DFT results

Crystal; Space group; Case; Method; Remark; Highest optical phonon frequency at Γ [cm^-1]; experiment
RbLi2SeCl; I4mm; -; PET-OMAD-S (machine-learned potential); without LO-TO splitting; 417; -
GaAl5P4Sb2; Cm; -; PET-OMAD-S+D3(BJ) (machine-learned potential); without LO-TO splitting; 441; -
C₈H₂₈F₆N₂O₄V₂; No. 2; -; r2SCAN+D3(BJ); without LO-TO splitting; 3358; -
SnGe₃Si₆; No. 119; uniaxial strain ∥ [110]: -3%, transverse dimensions constant; r2SCAN; without LO-TO splitting; 491; -
SrRhTeO6; P312; -; r2SCAN; without LO-TO splitting; 672; -
RuRh; No. 221; lattice parameters set to RhAl values; MACE-MPA-0 (machine-learned potential); without LO-TO splitting; 193; -
Au₄PdSr; No. 216; -; SevenNet-0 (machine-learned potential); without LO-TO splitting; 186; -
AlGeTe; No. 166; -; r2SCAN+rVV10; without LO-TO splitting; 405; -
MnO₂; No. 58; pressure: 4.5 GPa; HSE06; "doubtful; without LO-TO splitting"; 840; MnO2 (lambda, delithiated spinel, Fd-3m) at ambient pressure: highest zone-centre phonon = 640 cm⁻¹ (powder, ex situ Raman mapping)
CuSr₂O₂Cl₂; No. 139; -; r2SCAN; without LO-TO splitting; 510; highest zone-centre phonon = 512 cm⁻¹ (infrared)
GeB₂ZrS₃O₃; No. 1; -; r2SCAN; without LO-TO splitting; 1315; -
tetragonal SiS₂; No. 122; sheared by +3.38% between the [110] and [001] axes; r2SCAN; without LO-TO splitting; 547; unstrained SiS2 (bulk chain structure of edge-sharing tetrahedra, Ibam): highest zone-centre phonon = 630 cm⁻¹ (Raman)
Ga₂CuAgO₄; No. 187; -; r2SCAN; without LO-TO splitting; 741; -
Co₂TaB₂; No. 139; (110) in-plane biaxial strain of -2.25%, no out-of-plane cell relaxation; SevenNet-l3i5 (machine-learned potential); without LO-TO splitting; 858; -
InCd₂KSe₂S₂; No. 42; -; r2SCAN; without LO-TO splitting; 322; -
kesterite Cu2ZnSnSe4; I-4; at 1.5 GPa; PBEsol; without LO-TO splitting; 229; Cu2ZnSnSe4 (I-4) at ambient pressure: highest zone-centre phonon = 236 cm⁻¹ (powder, Raman)